Experiments find that SiO2 (P42/mnm, 6 atoms per cell, diffraction) has a conventional cell volume of 46.61 Å³.

Experiments find that EuCuO2 (R-3m, hexagonal axes, 12 atoms per cell, powder XRD) has a conventional cell volume of 195 Å³.

Experiments find that NbSi2 (hexagonal, P6222, Z = 3, powder, X-ray diffraction) has a conventional cell volume of 130.8 Å³.

Experiment gives Ba3NaRu2O9 (Cmcm, Z = 16, 173 K, diffraction) a conventional cell volume of 3458 Å³.

Experiments find that EuS (NaCl type, Fm-3m, 8 atoms per cell, 298 K) has a conventional cell volume of 212.9 Å³.

Experiments find that LaCO3F (bastnäsite, P-62c, 36 atoms per cell, 573 K, powder X-ray diffraction) has a conventional cell volume of 444.5 Å³.

Experiments find that NaFe3Al6Si6B3O30F (buergerite, R3m, hexagonal axes, 150 atoms per cell) has a conventional cell volume of 1568 Å³.

Experiment gives TiO2 (anatase, I41/amd, 12 atoms per cell, single crystal, diffraction) a conventional cell volume of 135.9 Å³.

Experiment gives ZnGeP2 (I-42d, 16 atoms per cell, diffraction) a conventional cell volume of 320.8 Å³.

Experiment gives RbFe2As2 (tetragonal ThCr2Si2 type, I4/mmm, Z = 2, single crystal, 300 K, four-circle X-ray diffraction) a conventional cell volume of 216.8 Å³.

Experiment gives CuH3C5BrN2O2 (Pmc21, 28 atoms per cell, 293 K, diffraction) a conventional cell volume of 351.2 Å³.

Experiments find that Pr2MoO6 (I-4c2, 72 atoms per cell, 295 K, diffraction) has a conventional cell volume of 1028 Å³.